holmium copper germanide (Ho3Cu4Ge4) (space group #71) was studied in r²SCAN, where its shear modulus G equals 76.2 GPa, its modulus of elasticity equals 186 GPa, its ν equals 0.22, its density equals 9.14 g cm⁻³, its bulk modulus B equals 110 GPa and its Ranganathan–Ostoja-Starzewski anisotropy index equals 0.09.
ordered CdSiAs0.5P1.5 (space group #81) was studied in r²SCAN+rVV10, where its shear modulus G equals 40 GPa and its modulus of elasticity equals 103 GPa.
Within r²SCAN+rVV10, La4SiBi2 (space group #122) is found to have a shear modulus G of 28.6 GPa, a modulus of elasticity of 72.1 GPa, a ν of 0.26, a density of 7.35 g cm⁻³, a bulk modulus B of 49.2 GPa and a Ranganathan–Ostoja-Starzewski anisotropy index of 0.37.
intermetallic HfNbAl6 (space group #123) was studied in r²SCAN, where its shear modulus G equals 106 GPa, its modulus of elasticity equals 249 GPa, its ν equals 0.17, its density equals 5.49 g cm⁻³, its bulk modulus B equals 125 GPa and its Ranganathan–Ostoja-Starzewski anisotropy index equals 0.29.
CrC16S7F48 (space group #1) was studied in r²SCAN+rVV10, where its shear modulus G equals 5 GPa and its modulus of elasticity equals 12 GPa.
Within r²SCAN, Ca3GeSi2O9 (space group #2) is found to have a shear modulus G of 47 GPa and a modulus of elasticity of 120 GPa.
potassium mercury tin selenide (K2HgSnSe4) (space group #121) was studied in r²SCAN+rVV10, where its shear modulus G equals 15.2 GPa, its modulus of elasticity equals 38.0 GPa, its ν equals 0.25, its density equals 5.28 g cm⁻³, its bulk modulus B equals 25.5 GPa and its Ranganathan–Ostoja-Starzewski anisotropy index equals 0.47. As measured, K2HgSnSe4 (tetragonal) has a density of 5.237 g/cm³ (X-ray density).
Hf3V4O16 (space group P-1) (no spin) was studied in r²SCAN+U, where its shear modulus G equals 50.2 GPa and its modulus of elasticity equals 134 GPa.
La2Sc4Ge3O2 (space group #139) was studied in r²SCAN, where its shear modulus G equals 61.2 GPa, its modulus of elasticity equals 150 GPa, its ν equals 0.22, its density equals 5.29 g cm⁻³, its bulk modulus B equals 88.3 GPa and its Ranganathan–Ostoja-Starzewski anisotropy index equals 0.42.
intermetallic NiRh4CuAl2 (space group #123) was studied in r²SCAN, where its shear modulus G equals 94.8 GPa, its modulus of elasticity equals 248 GPa, its ν equals 0.31, its density equals 9.45 g cm⁻³, its bulk modulus B equals 217 GPa and its Ranganathan–Ostoja-Starzewski anisotropy index equals 0.94.
Within r²SCAN, PtAlSi (space group F-43m) is found to have a shear modulus G of 44 GPa and a modulus of elasticity of 120 GPa.
Within r²SCAN+rVV10, SrLaInSeS3 (space group #62) is found to have a shear modulus G of 29 GPa and a modulus of elasticity of 75 GPa.
calcium indium fluoride (CaInF5) (space group #71) was studied in r²SCAN, where its shear modulus G equals 26.6 GPa, its modulus of elasticity equals 71.2 GPa, its ν equals 0.34, its density equals 3.55 g cm⁻³, its bulk modulus B equals 70.0 GPa and its Ranganathan–Ostoja-Starzewski anisotropy index equals 11.
Within r²SCAN, CaRu2Al2B (space group P4/mmm) is found to have a shear modulus G of 84.5 GPa, a modulus of elasticity of 208 GPa, a ν of 0.23, a density of 5.26 g cm⁻³, a bulk modulus B of 124 GPa and a Ranganathan–Ostoja-Starzewski anisotropy index of 0.75.
zinc tin oxide (ZnSn3O7) (space group #173) was studied in r²SCAN, where its shear modulus G equals 79 GPa and its modulus of elasticity equals 206 GPa.
intermetallic Fe7Al (space group #229) was studied in r²SCAN, where its shear modulus G equals 88 GPa and its modulus of elasticity equals 225 GPa.
calcium scandium sulfide (Ca2ScS4) (space group #65) was studied in r²SCAN, where its shear modulus G equals 21 GPa and its modulus of elasticity equals 55 GPa.
titanium tungsten boride (TiWB2) (space group #26) was studied in r²SCAN, where its shear modulus G equals 238 GPa, its modulus of elasticity equals 562 GPa, its ν equals 0.18, its density equals 10.3 g cm⁻³, its bulk modulus B equals 294 GPa and its Ranganathan–Ostoja-Starzewski anisotropy index equals 0.05.
Within r²SCAN, intermetallic Ir7Ga (space group #225) is found to have a shear modulus G of 189 GPa, a modulus of elasticity of 478 GPa, a ν of 0.27, a density of 20.7 g cm⁻³, a bulk modulus B of 342 GPa and a Ranganathan–Ostoja-Starzewski anisotropy index of 0.23.
Within r²SCAN, tungsten telluride (W3Te) (space group #129) is found to have a shear modulus G of 42 GPa and a modulus of elasticity of 104 GPa.
Within r²SCAN+rVV10, lanthanum hafnium antimonide (La3HfSb5) (space group #193) is found to have a shear modulus G of 37.7 GPa, a modulus of elasticity of 94.9 GPa, a ν of 0.26, a density of 7.85 g cm⁻³, a bulk modulus B of 66.0 GPa and a Ranganathan–Ostoja-Starzewski anisotropy index of 0.02.
Within r²SCAN, BaSc2O4 (space group Cmcm) is found to have a shear modulus G of 72.8 GPa, a modulus of elasticity of 187 GPa, a ν of 0.28, a density of 5.12 g cm⁻³, a bulk modulus B of 144 GPa and a Ranganathan–Ostoja-Starzewski anisotropy index of 0.41.
Within r²SCAN, TaV2Sn (space group P4/mmm) is found to have a shear modulus G of 80.4 GPa, a modulus of elasticity of 199 GPa, a ν of 0.24, a density of 9.90 g cm⁻³, a bulk modulus B of 127 GPa and a Ranganathan–Ostoja-Starzewski anisotropy index of 0.23.
Within r²SCAN, intermetallic ScZr (space group #187) is found to have a shear modulus G of 41 GPa and a modulus of elasticity of 104 GPa.
Within r²SCAN, InGeO2 (space group #166) is found to have a shear modulus G of 52 GPa and a modulus of elasticity of 137 GPa.
CrV(P2O7)2 (space group #1) was studied in r²SCAN+U+rVV10, where its shear modulus G equals 46 GPa and its modulus of elasticity equals 113 GPa.
Within r²SCAN+rVV10, hexagonal WSi2 (space group P6222) is found to have a shear modulus G of 169 GPa and a modulus of elasticity of 410 GPa. In the lab, WSi2 (I4/mmm) shows a shear modulus of 204 GPa. In the lab, WSi2 (tetragonal, I4/mmm) shows a Young's modulus of 438 GPa.
Within r²SCAN, cesium palladium carbide (Cs2PdC2) (space group #164) is found to have a shear modulus G of 12 GPa and a modulus of elasticity of 33 GPa.
Within r²SCAN, LaMgPt2Zn2 (space group P-3m1) is found to have a shear modulus G of 35.4 GPa, a modulus of elasticity of 95.2 GPa, a ν of 0.35, a density of 9.84 g cm⁻³, a bulk modulus B of 100 GPa and a Ranganathan–Ostoja-Starzewski anisotropy index of 0.28.
yttrium tin antimonide (Y10Sn3Sb3) (space group #189) was studied in r²SCAN, where its shear modulus G equals 45 GPa and its modulus of elasticity equals 110 GPa.
lanthanum manganese cobalt germanide (LaMnCoGe2) (space group #119) was studied in r²SCAN, where its shear modulus G equals 67.1 GPa, its modulus of elasticity equals 162 GPa, its ν equals 0.20, its density equals 7.17 g cm⁻³, its bulk modulus B equals 91.0 GPa and its Ranganathan–Ostoja-Starzewski anisotropy index equals 0.25.
Within r²SCAN+rVV10, calcium molybdenum sulfide (CaMo3S4) (space group #2) is found to have a shear modulus G of 45 GPa and a modulus of elasticity of 114 GPa.